Sr<sub>2</sub>SiS<sub>4</sub> in #4 / r2SCANh / theoretical E<sub>g</sub>^dir: 4.33 eV / theoretical band gap in the presence of spin-orbit coupling: 4.14 eV / ρ<sub>calc</sub>: 3.19 g/cm3 / energy above the convex hull of competing phases: -62 meV atom⁻¹; vs experiment: Sr2SiS4 (P21/m): optical gap 4.35 eV (roughly, the onset of absorption, at an unstated temperature, by diffuse reflectance, on a powder); Sr2SiS4 (monoclinic P21/m): band gap 4.35 eV (powder, diffuse reflectance); Sr2SiS4 (monoclinic, P21/m): density 3.23 g/cm³ (X-ray density)